Simulation summary

Within r2SCAN, SrIrCu2 [R3m] is found to have an interband ε2 (0.5 eV) of 20, an interband ε2 (0.75 eV) of 18, an interband ε2 (1 eV) of 23, an interband ε2 (1.25 eV) of 20, an interband ε2 (1.5 eV) of 15 and an interband ε2 (2 eV) of 14.

Ti₁₂Al₃Sb [Pmmm, #47] was studied in r2SCAN, where its site moments (Sb) equals -0.04 μB.

Y₂AuGe [Amm2, #38] was studied in HSE06, where its volume equals 23.8 Å³ per atom.

Within SCAN, ordered Sr₀.₅Ca₀.₅MoO₄ [I-4, #82] (remark: doubtful: it includes the strain energy of another functional's geometry) is found to have a formation energy of -2.82 eV per atom.

Sr₃GeS₄ [Pmm2, #25] was studied in r²SCAN+rVV10, where its formation energy equals -1.88 eV per atom.

Within HSE06 + SOC, holes in the valence band of Hg₄BeSe₅ [I-4, #82] is found to have a Seebeck coefficient at 300 K (doping 1e+18 per cm³) of 478 μV/K, a Seebeck coefficient at 300 K (doping 1e+19 per cm³) of 286 μV/K, a Seebeck coefficient at 300 K (doping 1e+20 per cm³) of 122 μV/K and a Seebeck coefficient at 300 K (doping 1e+21 per cm³) of 44 μV/K.

Within r2SCAN, Sc₂Fe₅GaB₂ [P4/mbm, #127] is found to have a calculated band gap of 0.00 eV.

SrRhPdGe₂ [I-4m2, #119] was studied in r2SCAN, where its nearest neighbours (Pd–Ge) equals 2.49 Å, its nearest neighbours (Rh–Ge) equals 2.49 Å and its nearest neighbours (Sr–Ge) equals 3.33 Å.

Fe₄NiPd₁₅ [P4/mmm, #123] was studied in r2SCAN, where its plasma frequency equals 5.26 eV, its rms Fermi velocity equals 4.96 ×10⁵ m/s, its resistivity times mean free path equals 12.6 ×10⁻¹⁶ Ω m², its lowest plasma frequency equals 5.19 eV, its highest plasma frequency equals 5.29 eV and its resistivity times mean free path along best axis equals 11.5 ×10⁻¹⁶ Ω m².

Mg₃O(OH)₄ [P-3m1, #164] was studied in a hybrid's calculation of manganese's light (HSE06 ΔSCF on r²SCAN+U's structure, scaled to measurement), where its energy of Mn²⁺'s emission equals 1.576 eV.

Within r2SCAN, CuZnSe₂ [R3m, #160] is found to have a reflectance (450 nm) of 10 %, a reflectance (550 nm) of 4 %, a reflectance (633 nm) of 12 % and a reflectance (650 nm) of 28 %.

ordered Ga₀.₂Al₀.₈P₀.₈As₀.₂ [R3m, #160] was studied in TM, where its onset of strong absorption (10 per μm) equals 3.261 eV, its reflectance at 589 nm equals 29.16 %, its refractive index at 589 nm equals 3.348, its extinction coefficient at 589 nm equals 0.004, its refractive index at 193 nm equals 1.357 and its extinction coefficient at 193 nm equals 2.860.

Within r2SCAN, BaMoS₄ [I4₁/a, #88] is found to have a net magnetic moment of 0.00 μB per atom.

La₄Ir₃Zn [Pmm2, #25] was studied in PET-OMat-S (machine-learned potential), where its volume equals 25.0 Å³ per atom.

RhCu₅ [P4/mmm, #123] was studied in HSE06, where its calculated band gap equals 0.00 eV.

Within r²SCAN+rVV10, CaBi2 [I41/amd] is found to have an elastic constant (C11) of 75.0 GPa, an elastic constant (C12) of 43.3 GPa, an elastic constant (C13) of 26.4 GPa, an elastic constant (C33) of 57.9 GPa, an elastic constant (C44) of 15.3 GPa and an elastic constant (C66) of 34.7 GPa.